DFT results

crystal & symmetry & system & functional & volume calculated with the PBEsol functional [Å³/atom] & energy of formation ΔE$_{f}$ (GGA-PBEsol) [eV per atom] & experiment \\
\hline
RhTiAs & Pnma & compare: structure & DFT (PBEsol) & 14.66 & -0.942 & volume = 14.88 Å³/atom (diffraction) \\